Simulation summary

Q: What does r2SCAN give for GdCu₃(OH)₆Cl₃ [P-3m1]?
A: The volume per atom is 12 Å³ per atom.

Task: estimate the MACE-MPA-0 (machine-learned potential) result for Nb₅Ni [Cmmm] (-2% biaxial strain in the (001) plane).
Answer: volume per atom 17 Å³ per atom
Measurements on unstrained Nb5Ni (Fd-3m) find a volume of 16.44 Å³/atom (diffraction).

Q: What does r2SCAN+rVV10 give for Ba2InUS6 [P21/c]?
A: The volume per atom is 26 Å³ per atom.

Task: estimate the PBEsol result for carborundum [P3m1] (-1% biaxial strain in the (11-20) plane).
Answer: volume per atom 10 Å³ per atom
When unstrained SiC (R3m) is measured, the volume is 10.36 Å³/atom (diffraction).

Task: estimate the PET-OMAD-S (machine-learned potential) result for GaAl₂BP₄ [P3m1].
Answer: volume per atom 18 Å³ per atom

Task: estimate the HSE06 result for YAG (yttrium aluminium garnet).
Answer: volume per atom 11 Å³ per atom
Measurements on it find a volume of 10.80 Å³/atom (293 K, diffraction).

Q: What does r2SCAN give for tricopper germanide [Pm-3m]?
A: The volume per atom is 12 Å³ per atom.

Q: What does vdW-DF3-opt1 give for Sn₃S₂Se₂Te₂ [P3m1]?
A: The volume per atom is 26 Å³ per atom.

Q: What does r2SCAN give for Y₂ZnAl₃ [Cmce] (no spin)?
A: The volume per atom is 21 Å³ per atom.

Q: What does r2SCAN+D3(BJ) give for InAl3S4 [P63mc]?
A: The volume per atom is 23 Å³ per atom.

Q: What does r2SCAN give for NiCu10Al3 [P3m1] (at 16 GPa)?
A: The volume per atom is 11 Å³ per atom.

Q: What does PBE give for tetragonal thallium indium telluride?
A: The volume per atom is 35 Å³ per atom.
In the lab, it shows a volume of 32.28 Å³/atom (diffraction).